Calculated properties

According to DFT-r2SCAN, MgCoSnS₃ in Pnma, orthorhombic has a density of 3.68 g cm⁻³ and an atomization energy per atom of 3.92 eV per atom. According to DFT-r2SCAN, SrMgIr2Ga2 in P-3m1 has an E_f of -0.6 eV per atom. At the MACE-MPA-0 (machine-learned potential) level, Ta2Mo2CN3 in Pm shows a lowest optical phonon frequency at Γ (imaginary shown as negative) of 127.9 1/cm. According to HSE06+D3, Sb4Te3S3 in Pmc21 has a calculated min. direct gap of 0.80 eV, a calculated E_g (with SOC) of 0.54 eV, a density of 6.08 g cm⁻³ and an energy above the lowest-energy combination of other phases of 44 meV atom⁻¹. According to RS-DDH, MgTe in P4₂/mnm, tetragonal ([100] axis strained uniaxially by +0.5%) (remark: doubtful: the k-points may have missed a band edge, or a crossing of bands) has a calculated band-gap energy of 3.6 eV. Experimentally, unstrained MgTe (F-43m) has a band gap of 3.6 eV. At the an estimate of the branch point (r2SCAN) level, MgZn4Se5 in P3m1 shows a charge neutrality level above the VBM of 1.31 eV. At the DFT-r2SCAN level, Ti₂CoGe₂ in C2/m, monoclinic shows a PDOS(E_F) of titanium 3d orbitals per eV per atom of Ti of 1.00, a PDOS(E_F) of cobalt 3d orbitals per eV per atom of Co of 0.93, a PDOS(E_F) of germanium 4s orbitals per eV per atom of Ge of 0.010 and a PDOS(E_F) of germanium 4p orbitals per eV per atom of Ge of 0.13. According to r2SCAN + SOC, LaMnNi3Al in P-6m2 has an orbital moment μ_L of Ni for spins parallel to the c axis of 0.020 μB and an orbital magnetic moment of nickel with spins along the a axis of 0.017 μB.